Calculated properties

SnPtSm (space group Pnma, No. 62)
functional: PBEsol, harmonic
vibrational entropy at 298 K by PBEsol: 130.8 J/(mol K)
lowest phonon among the waves that double the cell (negative if imaginary) by PBEsol: 38 cm⁻¹
highest phonon at Γ without the LO shift by PBEsol: 190 cm⁻¹
mean phonon frequency by PBEsol: 109 cm⁻¹
zero-point energy by PBEsol: 20.3 meV per atom
ratio of the lowest phonon gap's upper edge to its lower (1 if there is no gap) by PBEsol: 1.11

AgRa2O3 (space group C2/m, No. 12)
functional: r²SCAN, harmonic
ratio of the lowest phonon gap's upper edge to its lower (1 if there is no gap) by r2SCAN: 1
zero-point energy by r2SCAN: 36.8 meV per atom
vibrational entropy at 298 K by r2SCAN: 202.8 J/(mol K)

Cd2BaP2 (space group P-3m1, No. 164)
functional: PET-OMAD-S (machine-learned potential)
lowest optical phonon at the zone centre (negative if imaginary): 67.19 cm⁻¹
mean linear thermal expansion coefficient at 300 K: 12.38 10⁻⁶/K
thermal expansion coefficient across the c axis at 300 K: 16.55 10⁻⁶/K
thermal expansion coefficient along the c axis at 300 K: 4.054 10⁻⁶/K
mean Grüneisen parameter at 300 K: 1.272
heat capacity at constant pressure at 300 K: 120.00 J/(mol K)

Nd2SbTe3 (space group P-4m2)
functional: r²SCAN+rVV10, harmonic, at constant volume
harmonic heat capacity at 298 K by r2SCAN: 146.4 J/(mol K)

ScIn2N3 (space group P-3m1, No. 164)
functional: PBEsol
entropy at 298.15 K: 128.28 J/(mol K)

ZnK4P2 (space group R-3m, No. 166)
functional: PET-OMAD-S (machine-learned potential)
entropy at 298.15 K: 291.27 J/(mol K)

PtSrAs (space group P6_3/mmc, No. 194)
functional: PBEsol with the coupling to phonons
Sommerfeld coefficient γ: 8.91 mJ/(mol K²)
measured: Sommerfeld coefficient = 7.32 mJ/(mol K²)

Be2Pd3La (space group P6/mmm, No. 191)
functional: a learned potential, harmonic, at constant volume, on a structure that the potential relaxed and DFT didn't
harmonic heat capacity at 298 K by a learned potential: 132.0 J/(mol K)

Sc2CdSe4 (space group I-4, No. 82)
functional: PBEsol
lowest optical phonon at the zone centre (negative if imaginary): 47.69 cm⁻¹
mean linear thermal expansion coefficient at 300 K: 8.480 10⁻⁶/K
mean Grüneisen parameter at 300 K: 0.417
heat capacity at constant pressure at 300 K: 165.55 J/(mol K)
entropy at 298.15 K: 287.00 J/(mol K)

SrHBr (space group P4/nmm, No. 129)
functional: PET-OMAD-S (machine-learned potential)
mean linear thermal expansion coefficient at 300 K: 23.23 10⁻⁶/K
mean Grüneisen parameter at 300 K: 1.637
heat capacity at constant pressure at 300 K: 58.20 J/(mol K)
entropy at 298.15 K: 90.30 J/(mol K)

elpasolite CeNaCs2F6
functional: a learned potential, quasi-harmonic to first order, at constant pressure, on a structure that the potential relaxed and DFT didn't
heat capacity at constant pressure at 300 K by a learned potential: 242 J/(mol K)

E-phase NiTiSi
functional: a learned potential, harmonic, at constant volume, on a structure that the potential relaxed and DFT didn't
harmonic heat capacity at 298 K by a learned potential: 64.2 J/(mol K)

MgCdS2 (space group R3m, No. 160)
functional: PBEsol
lowest optical phonon at the zone centre (negative if imaginary): 58.74 cm⁻¹
mean linear thermal expansion coefficient at 300 K: 4.372 10⁻⁶/K
mean Grüneisen parameter at 300 K: 0.490
heat capacity at constant pressure at 300 K: 90.44 J/(mol K)
entropy at 298.15 K: 123.28 J/(mol K)

BiAgSe2 (space group P-3m1, No. 164)
functional: a learned potential, harmonic, on a structure that the potential relaxed and DFT didn't
ratio of the lowest phonon gap's upper edge to its lower (1 if there is no gap) by a learned potential: 1
zero-point energy by a learned potential: 17.0 meV per atom
vibrational entropy at 298 K by a learned potential: 193.6 J/(mol K)
measured: standard entropy = 205 J/(mol K) (298 K, EMF)

W2Li3N4 (space group R-3m, No. 166)
functional: PET-MAD, harmonic (on a structure that the potential relaxed and DFT didn't)
ratio of the lowest phonon gap's upper edge to its lower (1 if there is no gap) by a learned potential: 1
zero-point energy by a learned potential: 81.3 meV per atom
vibrational entropy at 298 K by a learned potential: 125.1 J/(mol K)
harmonic heat capacity at 298 K by a learned potential: 153.9 J/(mol K)

Na2NiCl6 (space group P21/c), element: Na
functional: a learned potential, harmonic, at constant volume, on a structure that the potential relaxed and DFT didn't
harmonic heat capacity at 298 K by a learned potential: 207.9 J/(mol K)

Au3Pt2La (space group Imm2, No. 44), element: La
functional: PET-MAD, harmonic (on a structure that the potential relaxed and DFT didn't)
ratio of the lowest phonon gap's upper edge to its lower (1 if there is no gap) by a learned potential: 1
zero-point energy by a learned potential: 16.9 meV per atom
vibrational entropy at 298 K by a learned potential: 294.6 J/(mol K)
harmonic heat capacity at 298 K by a learned potential: 147.0 J/(mol K)
mean frequency of La's vibrations by a learned potential: 104 cm⁻¹
root-mean-square displacement of La along one axis at 298 K by a learned potential: 0.090 Å

ZrPdSn (space group F-43m), temperature: 300
functional: PET-OMAD, anharmonic (SCPH), at 300 K, on a structure that the potential relaxed and DFT didn't
volume at 300 K by SCPH in a learned potential: 21.08 Å³ per atom
vibrational entropy at 300 K by SCPH in a learned potential: 105.6 J/(mol K)
measured: volume = 21.05 Å³/atom (diffraction)

W3Ta (space group Cmmm, No. 65)
functional: PET-OMAD-S (machine-learned potential)
lowest optical phonon at the zone centre (negative if imaginary): 87.47 cm⁻¹
mean linear thermal expansion coefficient at 300 K: 5.135 10⁻⁶/K
mean Grüneisen parameter at 300 K: 1.644
heat capacity at constant pressure at 300 K: 96.16 J/(mol K)
entropy at 298.15 K: 138.44 J/(mol K)

KCl
functional: PBEsol
mean linear thermal expansion coefficient at 300 K: 36.61 10⁻⁶/K
mean Grüneisen parameter at 300 K: 1.569
heat capacity at constant pressure at 300 K: 51.02 J/(mol K)
entropy at 298.15 K: 82.32 J/(mol K)
measured: linear thermal expansion coefficient = 37.6 10⁻⁶/K (single crystal, 300 K, dilatometer), Grüneisen parameter = 1.49 (NaCl structure, 298 K, thermodynamic), heat capacity = 51.7 J/(mol K) (rock salt), standard entropy = 82.68 J/(mol K) (298 K)

Pd6Y2B (space group P4/mmm, No. 123)
functional: PET-MAD, harmonic, at constant volume, on a structure that the potential relaxed and DFT didn't
harmonic heat capacity at 298 K by a learned potential: 208.8 J/(mol K)

PdAuAl4 (space group I41/amd)
functional: PBEsol, harmonic, at constant volume
harmonic heat capacity at 298 K by PBEsol: 136.8 J/(mol K)

Pb3La4 (space group I-43d, No. 220)
functional: a learned potential, quasi-harmonic to first order, at constant pressure, on a structure that the potential relaxed and DFT didn't
heat capacity at constant pressure at 300 K by a learned potential: 174.3 J/(mol K)

Mo
functional: PET-OMAD-S (machine-learned potential)
mean linear thermal expansion coefficient at 300 K: 5.474 10⁻⁶/K
mean Grüneisen parameter at 300 K: 1.686
heat capacity at constant pressure at 300 K: 23.44 J/(mol K)
entropy at 298.15 K: 29.00 J/(mol K)
measured: linear thermal expansion coefficient = 5.1 10⁻⁶/K (bcc, 293 K), Grüneisen parameter = 1.55 (298 K, ultrasonic bulk modulus with handbook expansion and heat capacity), heat capacity = 24.1 J/(mol K) (solid), standard entropy = 6.83 cal/(mol K) (298 K, low-temperature calorimetry)

ReW4P4 (space group I4/m, No. 87)
functional: PET-OMAD, quasi-harmonic to first order, at constant pressure (on a structure that the potential relaxed and DFT didn't)
heat capacity at constant pressure at 300 K by a learned potential: 202.5 J/(mol K)

Rh6LaSi4 (space group P-6m2, No. 187)
functional: PBEsol, harmonic
ratio of the lowest phonon gap's upper edge to its lower (1 if there is no gap) by PBEsol: 1.08
zero-point energy by PBEsol: 41.3 meV per atom
vibrational entropy at 298 K by PBEsol: 297 J/(mol K)

B20 AlPt (space group P2_13, No. 198)
functional: PET-OMAD-S (machine-learned potential)
lowest optical phonon at the zone centre (negative if imaginary): 89.64 cm⁻¹
mean linear thermal expansion coefficient at 300 K: 10.45 10⁻⁶/K
mean Grüneisen parameter at 300 K: 2.186
heat capacity at constant pressure at 300 K: 46.54 J/(mol K)
entropy at 298.15 K: 62.94 J/(mol K)

Cs5I4Br (space group R-3m, No. 166)
functional: a learned potential, quasi-harmonic to first order, at constant pressure, on a structure that the potential relaxed and DFT didn't
heat capacity at constant pressure at 300 K by a learned potential: 268 J/(mol K)

monoclinic ZrO2, at a pressure of 12 GPa
functional: PET-OMAD-S (machine-learned potential)
lowest optical phonon at the zone centre (negative if imaginary): 183.4 cm⁻¹
mean linear thermal expansion coefficient at 300 K: 2.840 10⁻⁶/K
mean Grüneisen parameter at 300 K: 0.453
heat capacity at constant pressure at 300 K: 54.69 J/(mol K)
entropy at 298.15 K: 46.83 J/(mol K)
measured: ZrO2 (baddeleyite, P21/c) at ambient pressure: standard entropy = 50.36 J/(mol K) (298.15 K); ZrO2 (monoclinic, P21/c) at ambient pressure: linear thermal expansion coefficient = 7.72 10⁻⁶/K (298 to 1323 K), heat capacity = 13.43 cal/(mol K) (298 K)

omega-Ti, at a pressure of 6 GPa
functional: PET-OMAD-S (machine-learned potential)
entropy at 298.15 K: 28.48 J/(mol K)
measured: Ti (α, P63/mmc) at ambient pressure: standard entropy = 30.63 J/(mol K) (298 K)

Zn2K3F7 (space group I4/mmm, No. 139)
functional: r²SCAN+rVV10, quasi-harmonic to first order, at constant pressure, with the electrons' part, if any
heat capacity at constant pressure at 300 K by r2SCAN: 276 J/(mol K)

PtPdI4 (space group R-3, No. 148)
functional: r²SCAN+rVV10, harmonic, at constant volume
harmonic heat capacity at 298 K by r2SCAN: 145.8 J/(mol K)